Task: estimate the HSE06+D3 result for tellurite (TeO2).
Answer: calculated band gap 3.87 eV
In experiments on it, the optical gap is 3.7 eV (optical absorption).

Task: estimate the r²SCAN+D3(BJ) result for a neutral Te-on-S antisite in Hf3S2Se2Te2 in C2 (27-atom cell, from the pure elements).
Answer: formation energy 1.44 eV

Q: What does r²SCAN+rVV10 give for rhombohedral As1 La4 Te3 in R-3m, #166?
A: The density of states at the Fermi energy including spin-orbit interaction is 0.49 per eV per atom.

Task: estimate the r2SCAN result for orthorhombic Al1 Ir1 Ru1 Y2 in Imm2, #44.
Answer: maximum ρλ over the transport axes 27.1 ×10⁻¹⁶ Ω m²

Task: estimate the r2SCAN result for a random alloy of Ba3NbAsO8 in R-3m.
Answer: E_mix 2.4 meV atom⁻¹, interaction parameter Ω 0.062 eV per shared site, ρ_calc 5.45 g cm⁻³ and excess volume over the linear Vegard interpolation between end members -0.1 %

Q: What does r²SCAN+U+rVV10 give for Cs2VBr4 in I4/mmm?
A: The effective mass of electrons in the (001) plane is 1.0 m_0.

Q: What does r2SCAN give for the (0001) surface of Sr5V3O12F in P63/m (ending in half a plane of Sr over 3 O)?
A: The surface energy γ is 0.63 J/m2.

Task: estimate the r2SCAN result for Al4NP2As in Pmm2 (-1% uniaxial strain along [001]) (remark: doubtful).
Answer: static dielectric constant ε0 11.4